formula, symmetry, system, experimental value, functional, volume [Å³ per atom]
BiS5Sb2, "C2, monoclinic", -, -, r2SCAN+rVV10, 25.2
S2Se2SnZr, "Cm, monoclinic", -, -, r2SCAN+D3(BJ), 24.7
Au3MnPd6, "Pbam, orthorhombic", -, -, r²SCAN, 15.7
Ge3S4Sn3Te2, "Cm, monoclinic", -, -, PET-OMAD-S (machine-learned potential), 24.1
RbBa2VO5, I4/mcm, -, -, r²SCAN, 18.0
Cu2Ge4O13Sc2, "P21/m, monoclinic", -, volume 12.42 Å³/atom (diffraction), r2SCAN+U, 12.5
Y2Co2Zn, C2/c, -, -, r²SCAN, 18.6
Cu2FeInSe4, "I-42m, tetragonal", -, -, r2SCAN+rVV10, 22.5
CaO3Tl, "Pm-3m, cubic", -, -, SCAN, 14.6
Ba2Ga3MgPd4, "P-4m2, tetragonal", -, -, r²SCAN, 21.7
Bi2In4NP, "P3m1, trigonal", under 8 GPa, -, PET-OMAD-S (machine-learned potential), 22.0
BC2Ta3, "I4/mmm, tetragonal", -, -, r²SCAN, 11.4
Mo2Zn, "P21/m, monoclinic", -, -, r²SCAN, 15.1
CdGaHgNaPo4, "I-4, tetragonal", -, -, HSE06+D3, 35.6
Ca1.25Sr3.75Si3, I4/mcm, random alloy, -, r²SCAN, 31.0
Ta4W, "I4/m, tetragonal", -, -, GAM, 17.8